triclinic F₅O₇V₆ (P1, triclinic)
functional: r2SCAN+U
remark: without LO-TO splitting
highest-frequency Γ mode without LO–TO splitting: 708 1/cm

tetradymite-type Bi2Te2Se (R-3m), -3% uniaxial strain along [1-100]
functional: LDA
remark: without LO-TO splitting
highest-frequency Γ mode without LO–TO splitting: 154 1/cm
measured: unstrained Bi2Te2Se (ordered tetradymite, quintuple layers Te-Bi-Se-Bi-Te, R-3m): highest zone-centre phonon = 154.6 cm⁻¹ (single crystal, 10 K, Raman scattering)

cubic CsK₂P (Fm3̄m, cubic)
functional: GGA-PBEsol
remark: without LO-TO splitting
highest-frequency Γ mode without LO–TO splitting: 124 1/cm

orthorhombic BaCaO₄Sn (Cmc2₁, orthorhombic)
functional: SevenNet-0 (machine-learned potential)
remark: without LO-TO splitting
highest-frequency Γ mode without LO–TO splitting: 673 1/cm

hexagonal AgLaSb (P6₃/mmc, hexagonal)
functional: GGA-PBEsol
remark: without LO-TO splitting
highest-frequency Γ mode without LO–TO splitting: 156 1/cm

orthorhombic AsBiCaMgSr (Cmc2₁, orthorhombic)
functional: PET-OMAD-S (machine-learned potential)
remark: without LO-TO splitting
highest-frequency Γ mode without LO–TO splitting: 260 1/cm

Co8Sn (I4/mmm)
functional: r²SCAN
remark: without LO-TO splitting
highest-frequency Γ mode without LO–TO splitting: 286 1/cm

monoclinic BaFe₂Se₃ (Pm, monoclinic)
functional: r2SCAN+rVV10
remark: without LO-TO splitting
highest-frequency Γ mode without LO–TO splitting: 299 1/cm
measured: BaFe2Se3 (Pnma): highest zone-centre phonon = 290 cm⁻¹ (single crystal, 300 K, polarised Raman scattering)

hexagonal Br₆Eu₄O (P6₃mc, hexagonal)
functional: r2SCAN+rVV10
remark: without LO-TO splitting
highest-frequency Γ mode without LO–TO splitting: 356 1/cm

orthorhombic AsCaNSr₂ (Imma, orthorhombic)
functional: r2SCAN+rVV10
remark: has imaginary modes; without LO-TO splitting
highest-frequency Γ mode without LO–TO splitting: 430 1/cm

monoclinic Pd₃RuTe₆ (Cm, monoclinic)
functional: MACE-MPA-0 (machine-learned potential)
remark: without LO-TO splitting
highest-frequency Γ mode without LO–TO splitting: 161 1/cm

orthorhombic C₂TiV₂ (Immm, orthorhombic)
functional: GGA-PBEsol
remark: without LO-TO splitting
highest-frequency Γ mode without LO–TO splitting: 709 1/cm

orthorhombic ClISr (Pnma, orthorhombic)
functional: r2SCAN+rVV10
remark: without LO-TO splitting
highest-frequency Γ mode without LO–TO splitting: 190 1/cm

orthorhombic AlCa₃In₂ (Cmmm, orthorhombic)
functional: HSE06
remark: without LO-TO splitting
highest-frequency Γ mode without LO–TO splitting: 216 1/cm

trigonal Al₄As₃B₂Sb₃ (P3m1, trigonal)
functional: r²SCAN
remark: doubtful: differences from other cells or methods may come from unequal k-meshes, smearings or other settings; without LO-TO splitting
highest-frequency Γ mode without LO–TO splitting: 621 1/cm

tetragonal AsCa₂FeO₆ (P4mm, tetragonal)
functional: r2SCAN+U
remark: has imaginary modes; without LO-TO splitting
highest-frequency Γ mode without LO–TO splitting: 815 1/cm